First-principles data

compound, symmetry, system, functional, remark, result, observed
full-Heusler LuPd2Sn, -, -, HSE06, doubtful: it includes the strain energy of another functional's geometry, ΔHf -1.06 eV/atom, -
AgIn2Ni3Zr2, No. 115, -1.5% axial strain in the [001] direction, r²SCAN, -, density of states within about 0.2 eV of the Fermi energy 0.634 states/eV per atom; E(ε) − E(0) 0.581 meV atom⁻¹; longitudinal stress in uniaxial tension (+) or compression (−) -0.940 GPa, -
IrNi2Sb6, No. 162, -, r²SCAN, -, shortest Ni–Sb distance 2.53 angstrom; shortest Ir–Sb distance 2.65 angstrom, -
Fe2Ru2Pt4Ni5, Cm, -, r²SCAN+rVV10, -, calculated Eg 0.00 eV, -
LaPd3(111) [Pm-3m] grown on InGaO3(0001) [P6_3/mmc], -, -, r²SCAN+rVV10, this method failed a lab check: work of separation, work of separation (WoS) 2.38 J m⁻², -
BrMnO2Ra, No. 63, -, r²SCAN+U shifted to the HSE06 gap, -, direct absorption edge (α = 1 μm⁻¹) 5.04 eV; calculated offset of the absorption onset above the band gap 0.44 eV; direct absorption edge (α = 10 μm⁻¹) 5.34 eV; optical absorption coefficient for vertical transitions at a wavelength of 589 nm 0.00 per μm; ideal solar cell efficiency for a 0.5 μm thick absorber with direct absorption only 0.0 %, -
Ba4OP2, No. 64, -, HSE06 with spin–orbit coupling, -, intrinsic σ/τ along the a axis at 900 K 0.00056 ×10¹⁸ per Ω m s; intrinsic b-axis conductivity per unit relaxation time (σb/τ) at T = 900 K 0.00018 ×10¹⁸ per Ω m s; intrinsic electrical conductivity in the c direction divided by the relaxation time at 900 K 0.00058 ×10¹⁸ per Ω m s, -
CuF6Zr(001) surface, No. 12, 12.4 Å slab, mBEEF, -, calculated Eg 1.05 eV, -
Ba2CaSr6, No. 12, -, r²SCAN, -, occupation n_5p per Ba atom 6.0; Ba 5p-band center vs. EF (occupied states) -14.62 eV, -
Co4InSbSn2, No. 139, using the Ag4InSn2Sb cell parameters, HSE06, -, total magnetic moment per atom 0.94 μ_B/atom, -
monoclinic MnMoO6Sr2, -, -, r²SCAN, -, volume per atom 12.7 Å³/atom, volume = 12.81 Å³/atom (diffraction)
Ge(111) [Fd-3m] grown on Bi2Se3(0001) [R-3m], -, -, r²SCAN+rVV10, -, shortest interfacial contact distance 2.55 angstrom, -
α-quartz O2Si, No. 154, oxygen-site carbon paired with interstitial sodium, HSE06, -, Eb for C_O⁻ + Na_i⁺ -> (C_O–Na_i)⁰ (> 0 is attractive) 1.54 eV; Eb for C_O²⁻ + Na_i⁺ -> (C_O–Na_i)⁻ (> 0 is attractive) 2.88 eV, -
Mg2InN, P63/mmc, -, r²SCAN, -, ΔHf -0.57 eV/atom, -
GeHfN2O, No. 9, (001) plane strained biaxially by -1.5%, PBEsol, -, mh* (harmonic average over directions) 2.418 m0; E(ε) − E(0) 4.105 meV atom⁻¹; ⟨σ∥⟩ (tension positive) -2.398 GPa, -
Ga4KO8Rb3, No. 19, -, HSE06, -, calculated minimum direct band gap 4.95 eV, -
Ba6F3NP2, No. 12, -, r²SCAN+rVV10, -, elastic constant C44 12.4 GPa; elastic constant C55 18.8 GPa; elastic constant C66 17.2 GPa; elastic constant C15 -8.2 GPa; elastic constant C25 -10.5 GPa; elastic constant C35 -13.4 GPa, -
K2NiF4-type Ca2SiO4, I4/mmm, (110) surface, r²SCAN, -, surface energy 1.18 J m⁻², -
ordered CrS1.5Se0.5, No. 156, (0001) plane strained biaxially by +0.5%, r²SCAN+rVV10, -, calculated Eg 0.17 eV, -
Al2BaSe4, No. 66, conduction electrons, r²SCAN with spin–orbit coupling, -, thermoelectric power at 300 K and a carrier density of 1e+18 cm⁻³ -420 μV/K; thermoelectric power at 300 K and a carrier density of 1e+19 cm⁻³ -229 μV/K; thermoelectric power at 300 K and a carrier density of 1e+20 cm⁻³ -87 μV/K, -
Ba2NiN2, I4/mmm, -, r²SCAN, -, mh* (ab plane) 12 m0, -
Pb3S2Se2Sn, No. 25, -, r²SCAN, -, calculated minimum vertical band gap 0.237 eV, -
C2H5IN6PbS, No. 14, -, r²SCAN+rVV10, -, me* (23° from [101]) 2.0 m0; conduction-band effective mass along b 2.4 m0; me* (7° from [10−1]) 5.3 m0, -
BaCrCuF7, No. 9, -, r²SCAN+U, -, Bader volume averaged over Ba sites 23.2 Å^3; Bader volume averaged over Cu sites 9.0 Å^3; Bader volume averaged over Cr sites 7.4 Å^3; Bader volume averaged over F sites 12.9 Å^3, -
C11H11F3N2O3S, No. 2, -, r²SCAN+rVV10, -, ΔHf -0.43 eV/atom, -
Ca2N4NpSc, No. 10, -, r²SCAN shifted to the HSE06 gap, -, long-wavelength refractive index 2.65; ε∞ 7.02; n(589 nm) 2.80; birefringence Δn at long wavelengths 0.403; birefringence Δn at 589 nm 0.306; direct absorption edge (α = 1 μm⁻¹) 1.70 eV, -
HfCuAl5, P4/mmm, -, r²SCAN, -, 450 nm reflectance 54 %; 550 nm reflectance 54 %; 633 nm reflectance 58 %; 650 nm reflectance 59 %, -
AlLa3Ni, No. 136, -, r²SCAN, -, total magnetic moment per atom 0.22 μ_B/atom, -
Au2Bi3La5Sb2, No. 160, -, r²SCAN+D4, -, crystal density 8.47 g/cm^3; energy above the convex hull of competing phases 13 meV atom⁻¹; N(EF) 0.11 per eV per atom, -
P2Se7Zr, No. 70, -, HSE06, -, calculated Eg 1.74 eV, -
FeMgSn4, No. 140, -, r²SCAN, -, DOS at the Fermi level (SOC included) 0.26 per eV per atom, -
Ba2InO3Br, P4/nmm, -, r²SCAN, -, K0 50 GPa, -